Computed values

Formula	Symmetry	System	lab value	Theory	Volume [Å³/atom]
tetragonal Hf$_4$AlSi	I422	-	-	DFT-r2SCAN	19.4
monoclinic NaBaBO$_3$	C2/m	-	volume 13.52 Å³/atom (296 K, diffraction)	DFT-PBEsol	13.3
orthorhombic Ta$_2$CuSi	Amm2	-	-	DFT-r2SCAN	15.0
Cr2N	P-31m	-	volume 9.97 Å³/atom (diffraction)	vdW-DF2	10.6
monoclinic ScBi$_3$Ru$_2$O$_9$	C2/m	10 GPa	-	DFT-r2SCAN	12.4
tetragonal W$_3$ReO$_{12}$	I4mm	-	-	WC	13.7
RaAlSi5O2N7	P1	-	-	DFT-r2SCAN	12.3
chalcopyrite AgInS$_2$	-	-	volume 24.16 Å³/atom (diffraction)	DFT-HSE06	24.8
hexagonal MgCuSb	P6$_3$/mmc	-	MgCuSb (F-43m): volume 19.55 Å³/atom (diffraction)	DFT-r2SCAN	20.4
cubic Co$_3$Ru	Fm$\bar{3}$m	-	-	DFT-r2SCAN	12.1
tetragonal TiSiC$_2$	P$\bar{4}$m2	6 GPa	-	DFT-r2SCAN	11.4
NiAs-type MgS	-	-	MgS (Fm-3m): volume 17.61 Å³/atom (diffraction)	DFT-PBEsol	17.5
In5As4Sb	R3m	+0.75% uniaxial strain along [11-20]	-	DFT-r2SCAN	29.9
orthorhombic Ga$_2$BN$_3$	Imm2	7.5 GPa	-	MACE-MPA-0 (machine-learned potential)	9.1
orthorhombic LaO(NO$_3$)	Pmmn	-	-	DFT-r2SCAN	12.9
Ir2CuInB	P4/mmm	-	-	DFT-r2SCAN	13.8